Simulation summary

At the PET-OMat-S+D3(BJ) (machine-learned potential) level, tetragonal CuAgB2S4 (No. 82) (-1.2% biaxial strain parallel to (100)) shows a wavenumber of the lowest-lying optical phonon at the Brillouin zone centre (negative if imaginary) of 54.78 cm⁻¹. At the DFT-r2SCAN level, cubic RuPdAs (No. 216) shows a wavenumber of the lowest-lying optical phonon at the Brillouin zone centre (negative if imaginary) of 206.7 cm⁻¹. At the DFT-HSE06 level, monoclinic LuScGe2O7 (No. 5) (lattice parameters set to LaScGe2O7 values) shows a wavenumber of the lowest-lying optical phonon at the Brillouin zone centre (negative if imaginary) of 80.80 cm⁻¹. At the PET-OMat-S (machine-learned potential) level, Fe4PtNi (Pmmm) (remark: doubtful: it relaxed to a cell whose proportions differ from the given one's by over 8%) shows a wavenumber of the lowest-lying optical phonon at the Brillouin zone centre (negative if imaginary) of 90.65 cm⁻¹. According to DFT-r2SCAN, tetragonal CdSiN2 (No. 122) (+2.4% biaxial strain parallel to (001)) has a wavenumber of the lowest-lying optical phonon at the Brillouin zone centre (negative if imaginary) of 120.2 cm⁻¹, a direction-averaged optical dielectric constant of 5.455, a polarization-averaged long-wavelength refractive index of 2.336 and a birefringence (n_e − n_o) of -0.068. According to MACE-MPA-0+D3(BJ) (machine-learned potential), monoclinic TiZrSnS6 (No. 8) (-1.6% biaxial strain parallel to (001)) has a wavenumber of the lowest-lying optical phonon at the Brillouin zone centre (negative if imaginary) of 53.81 cm⁻¹. In experiments on Bi2O2Se (I4/mmm), the thermal conductivity is 1 W/(m K) (polycrystal, 295 K, measured total), the thermal conductivity is 1.74 W/(m K) (single crystal, in the basal plane, 300 K, frequency-domain thermoreflectance) and the thermal conductivity is 0.92 W/(m K) (single crystal, along c, 300 K, frequency-domain thermoreflectance). At the DFT-PBEsol level, tetragonal Bi2O2Se (No. 139) shows a wavenumber of the lowest-lying optical phonon at the Brillouin zone centre (negative if imaginary) of 55.55 cm⁻¹, an isotropic average of the lattice thermal conductivity tensor at 300 K of 2.768 W/mK, a κ_lat ⊥ c at 300 K of 3.356 W/mK, a lattice thermal conductivity in the c direction at 300 K of 1.593 W/mK and a κ_l,avg (300 K, no isotope scattering) of 2.790 W/mK. According to PET-OMAD-S (machine-learned potential), rhombohedral CsRbSn2O3 (No. 166) ((10-10) biaxial strain, ε_∥ = -2.4%, ε_⊥ = 0) has a wavenumber of the lowest-lying optical phonon at the Brillouin zone centre (negative if imaginary) of 51.93 cm⁻¹. At the r2SCAN+D3(BJ)-ATM level, orthorhombic FrAuSe (No. 63) (lattice parameters set to FrAuS values) shows a wavenumber of the lowest-lying optical phonon at the Brillouin zone centre (negative if imaginary) of 14.59 cm⁻¹, a direction-averaged optical dielectric constant of 4.769 and a polarization-averaged long-wavelength refractive index of 2.184. At the DFT-HSE06 level, delta-WC (+6.75% [0001]/[11-20] shear strain) shows a wavenumber of the lowest-lying optical phonon at the Brillouin zone centre (negative if imaginary) of 513.8 cm⁻¹. According to DFT-r2SCAN, monoclinic Hg2Sn2As3Sb (No. 5) has a wavenumber of the lowest-lying optical phonon at the Brillouin zone centre (negative if imaginary) of 17.37 cm⁻¹. At the PET-OMat-S (machine-learned potential) level, tetragonal SrLiZn (No. 129) shows a wavenumber of the lowest-lying optical phonon at the Brillouin zone centre (negative if imaginary) of 68.49 cm⁻¹.